First-principles data

We ran r2SCAN+rVV10 shifted to the HSE06 gap on triclinic C$_{14}$H$_{20}$ClIrN$_{2}$S (P$\bar{1}$) and found that its refractive index at 589 nm (at 20° from a) is 1.76, its refractive index at 589 nm (at 26° from b) is 1.95 and its refractive index at 589 nm (at 34° from c) is 2.13.

We ran r2SCAN+U on Li2UBr6 (C2/m) and found that its energy above hull is 22 meV/atom and its density is 4.47 g/cm³.

We ran r2SCAN + SOC on p-type transport in monoclinic Sn$_{3}$Ca$_{2}$O$_{8}$ (C2/m) (remark: The holes are so heavy that they may hop rather than move in bands, which the calculation assumes) and found that its Seebeck coefficient at 600 K (doping 1e+18 per cm³) is 850 μV/K, its Seebeck coefficient at 600 K (doping 1e+19 per cm³) is 652 μV/K, its Seebeck coefficient at 600 K (doping 1e+20 per cm³) is 453 μV/K and its Seebeck coefficient at 600 K (doping 1e+21 per cm³) is 255 μV/K.

We ran HSE06 on Sr replacing Hf paired with Al replacing Hf in baddeleyite-type HfO$_{2}$ (remark: the host may rearrange around Al_Hf–Sr_Hf(-1); the host may rearrange around Sr_Hf(0)) and found that its binding energy (positive if they attract) (Al_Hf(-1) + Sr_Hf(0) → Al_Hf–Sr_Hf(-1)) is 1.79 eV.

When LiTl2AgSe2 (Ibam) is calculated with r2SCAN+rVV10, the electron mass (along a) is 0.15 m_e, the electron mass (along b) is 0.22 m_e and the electron mass (along c) is 0.68 m_e.

When monoclinic Cd$_{31}$GeSe$_{24}$S$_{8}$ (Cm) is calculated with HSEsol, the net magnetic moment is 0.00 μB per atom.

When Mg2PN3 (Cmc21) is calculated with MN12-SX, the calculated band gap is 5.14 eV. Experimentally, Mg2PN3 (Cmc21) has a band gap of 5.0 eV (powder, diffuse reflectance).

We ran r²SCAN on MnPt5Bi (P4/mmm) and found that its magnetisation is 0.45 T and its spin polarisation at Fermi level is 6 %.